Simulation summary

crystal, space group, method, result, expt.
monoclinic Cs3Na2VF9, "C2/m, #12", r²SCAN+U, hull distance 28 meV per atom; density 4.18 g cm⁻³, -
C11H8N4, P21/m, r²SCAN+rVV10, hull distance 311 meV per atom; cohesive energy (E_coh) 5.20 eV per atom; density 1.48 g cm⁻³, -
orthorhombic La2OSBr2, "Pmc21, #26", r²SCAN+rVV10, hull distance 98 meV per atom; cohesive energy (E_coh) 5.68 eV per atom; density 5.11 g cm⁻³, -
triclinic KGeTaS5, "P-1, #2", r²SCAN, hull distance 0.0 meV per atom; cohesive energy (E_coh) 4.42 eV per atom; density 3.71 g cm⁻³; ΔHf (incl. SOC) -0.988 eV per atom, -
tetragonal ordered Ba0.5Sr0.5CuSeF, "P4mm, #99", r²SCAN, hull distance 6 meV per atom; cohesive energy (E_coh) 4.55 eV per atom; density 5.90 g cm⁻³, -
ottemannite Sn2S3, -, r²SCAN+rVV10, hull distance 0.0 meV per atom; cohesive energy (E_coh) 3.76 eV per atom; density 4.67 g cm⁻³; ΔHf (incl. SOC) -0.515 eV per atom, "density 4.87 g/cm³ (ottemannite, synthetic), formation enthalpy -254.5 kJ/mol (powder, 298 K, Knudsen effusion mass loss)"
triclinic LiCu2UCl8, "P-1, #2", r²SCAN+U, hull distance 34 meV per atom; density 3.62 g cm⁻³, -
monoclinic Li2Pb3Br8, "C2/m, #12", r²SCAN+rVV10, hull distance 52 meV per atom; cohesive energy (E_coh) 3.09 eV per atom; density 5.03 g cm⁻³; ΔHf (incl. SOC) -1.146 eV per atom, -